Calculations on Sr3In2Sn2 in Immm with r2SCAN yield an average volume per atom of 34.2 Å3/atom.
With PBEsol, we obtain for MoRuIrO6 in P3m1 (biaxially strained by +0.5% in the (0001) plane) an average volume per atom of 9.6 Å3/atom.
Calculations on CaSc3SiAs in P4/nmm with r2SCAN yield an average volume per atom of 22.1 Å3/atom.
Calculations on Sr2RuFeO6 in C2/m (+0.5% uniaxial strain along [100]) with r2SCAN yield an average volume per atom of 12.1 Å3/atom.
Calculations on Hf2TiZnN in P4/mmm with r2SCAN yield an average volume per atom of 15.7 Å3/atom.
With r2SCAN, we obtain for Fe2Ru3Al in P4/mmm an average volume per atom of 13.1 Å3/atom.
With HSE06, we obtain for TiNbC2 in P-6m2 an average volume per atom of 12.4 Å3/atom.
With PBEsol, we obtain for ZrTiZnSi in F222 an average volume per atom of 15.9 Å3/atom.
Calculations on Li3RuO4 in P2/c with r2SCAN yield an average volume per atom of 8.9 Å3/atom. When it is measured, the volume is 8.96 Å³/atom (293 K, diffraction).
With PET-OMAD-S (machine-learned potential), we obtain for Sc4SiSe3 in I4/mmm (-2% strain applied along the [100] axis) an average volume per atom of 19.4 Å3/atom.
Calculations on Ba6GaI5 in C2/m with r²SCAN+rVV10 yield an average volume per atom of 42.7 Å3/atom.
With EAM (force field), we obtain for CoPdNi in Imm2 (+1.6% biaxial strain in the (001) plane) an average volume per atom of 12.7 Å3/atom.
Calculations on Ta5VCo10 in Immm with PET-OMat-S (machine-learned potential) yield an average volume per atom of 12.9 Å3/atom.
Calculations on vacancy-ordered double perovskite Cs2SnBr6 with r2SCAN yield an average volume per atom of 36.8 Å3/atom.
Calculations on NaCu5V2O12 in Pn-3 with r2SCAN yield an average volume per atom of 9.5 Å3/atom.
With r2SCAN, we obtain for SrMgS2O8 in P-3m1 an average volume per atom of 13.1 Å3/atom.
With r2SCAN, we obtain for Ca6Co(CN2)2N3 in P21212 an average volume per atom of 14.7 Å3/atom.
With r2SCAN, we obtain for Hf3TaRu4 in P4/mmm an average volume per atom of 16.5 Å3/atom.
With r2SCAN, we obtain for Sr2YTaO6 in I4/m an average volume per atom of 14.1 Å3/atom. Experimentally, Sr2YTaO6 (P21/c) has a volume of 14.04 Å³/atom (293 K, diffraction).
Calculations on MnCl2·H2O in Pnma with r²SCAN+U+rVV10 yield an average volume per atom of 15.5 Å3/atom. As measured, MnCl2·H2O (Pnma) has a volume of 16.02 Å³/atom (298 K, diffraction).
Calculations on AlO in Imm2 with MACE-MPA-0 (machine-learned potential) yield an average volume per atom of 14.5 Å3/atom.
Calculations on Sc2HfZn in P4/mmm with r2SCAN yield an average volume per atom of 20.9 Å3/atom.
Calculations on AgIn3As2Se2 in P-4m2 with r²SCAN+rVV10 yield an average volume per atom of 27.9 Å3/atom.
Calculations on RbIrS2 in P63/mmc with r2SCAN yield an average volume per atom of 21.1 Å3/atom.
With r²SCAN+rVV10, we obtain for Y6Bi3SbTe2 in C2/m an average volume per atom of 30.2 Å3/atom.
With r2SCAN, we obtain for Ti5CrMn6 in Immm an average volume per atom of 12.6 Å3/atom.
With SG4, we obtain for SrMgIn4Pd2 in Immm an average volume per atom of 22.6 Å3/atom.
Calculations on Ca2NiCuAs2 in P-6m2 with r2SCAN yield an average volume per atom of 19.6 Å3/atom.
Calculations on Sr2CdO2Cl2 in C2/m with r2SCAN yield an average volume per atom of 21.7 Å3/atom.
Calculations on A15 Nb3Bi with r²SCAN+rVV10 yield an average volume per atom of 19.0 Å3/atom.
Calculations on LiCr2N3 in P-3m1 with r2SCAN yield an average volume per atom of 8.8 Å3/atom.
Calculations on Bi2MnSe4 in C2/m with r²SCAN+rVV10 yield an average volume per atom of 26.7 Å3/atom.